Simulation summary

Fe2Co3Pt in P-3m1, trigonal by PET-OMat-S (machine-learned potential) → mean atomic volume 12.1 Å³ per atom
CoAl5 in Pmma, orthorhombic by r²SCAN → mean atomic volume 15.4 Å³ per atom
TaPtAl in I4mm by r²SCAN → mean atomic volume 15.5 Å³ per atom
LiReO4 in P-1 by r²SCAN → mean atomic volume 14.4 Å³ per atom [experimental value: volume = 14.47 Å³/atom (diffraction)]
ZrCuSiAs-type LaZnAsO in P4/nmm by r²SCAN → mean atomic volume 19.0 Å³ per atom
NiTa2O6 in Pbcn by r2SCANh → mean atomic volume 11.1 Å³ per atom [experimental value: NiTa2O6 (P42/mnm): volume = 11.33 Å³/atom (diffraction)]
Cd3Sn2Se2Te3 in C2/m, +1.5% biaxial strain in the (001) plane by HSE → mean atomic volume 28.4 Å³ per atom
NiCuZn2 in Cmmm, orthorhombic by r²SCAN → mean atomic volume 12.0 Å³ per atom
Na3CeBr6 in R3, rhombohedral by r2SCAN+U → mean atomic volume 32.2 Å³ per atom
K3BaNb4O12 in Im-3m, cubic by r²SCAN → mean atomic volume 13.0 Å³ per atom
AuTlI3Br in Cc, monoclinic by rVV10 → mean atomic volume 38.2 Å³ per atom
Pb3SnS2Se2 in Cmmm, orthorhombic, 6 GPa by HSE → mean atomic volume 25.0 Å³ per atom
CdHgSe2 in R-3m by GGA-PBEsol → mean atomic volume 22.6 Å³ per atom
Pt3Rh in Pm-3m, cubic by SCAN → mean atomic volume 14.4 Å³ per atom
Ac3InS6 in Cmc2_1, orthorhombic by r2SCAN+rVV10 → mean atomic volume 29.2 Å³ per atom
Y5Pb3 in P6_3/mcm, hexagonal by vdW-DF3-opt2 → mean atomic volume 28.8 Å³ per atom
La3Y3Si4 in Amm2, orthorhombic by r²SCAN → mean atomic volume 25.6 Å³ per atom
BaTl2Se2O8 in R-3m, rhombohedral by PET-OMAD-S (machine-learned potential) → mean atomic volume 16.8 Å³ per atom
GeTe1−xSex (x = 0.133) in R3m, rhombohedral, random solid solution by r2SCAN+rVV10 → mean atomic volume 26.7 Å³ per atom
RbCdInCl6 in P312, trigonal by r2SCAN+rVV10 → mean atomic volume 30.6 Å³ per atom
ZrPd2NiSi4 in Pm, monoclinic, +0.75% isotropic strain within the (100) plane by MACE-MPA-0 (machine-learned potential) → mean atomic volume 14.9 Å³ per atom
CoNi4Pt3 in P4/mmm, tetragonal by r²SCAN → mean atomic volume 12.5 Å³ per atom
BaPdGe2 in Cmcm by r²SCAN → mean atomic volume 23.6 Å³ per atom
HgSb4S8 in C2/c, monoclinic by vdW-DF-cx → mean atomic volume 23.3 Å³ per atom [experimental value: volume = 24.64 Å³/atom (diffraction)]
BaGa in R-3m, rhombohedral by r2SCAN+rVV10 → mean atomic volume 38.6 Å³ per atom
LiLu2Se3 in Immm, orthorhombic by r²SCAN → mean atomic volume 21.8 Å³ per atom
La5Al2Se2 in Cmce by r2SCAN+rVV10 → mean atomic volume 28.9 Å³ per atom
ScNi3As2 in C2/m by r²SCAN → mean atomic volume 13.9 Å³ per atom
Na2PbOTe in P4/mmm, tetragonal by r²SCAN → mean atomic volume 22.1 Å³ per atom
LiCa2PSe in P4/mmm, tetragonal, -4.5% isotropic strain within the (001) plane by PET-OMat-S (machine-learned potential) → mean atomic volume 24.3 Å³ per atom
LaYSc3 in C2/m by r²SCAN → mean atomic volume 28.9 Å³ per atom
CaMgBr4 in P2/m by r2SCAN+rVV10 → mean atomic volume 29.5 Å³ per atom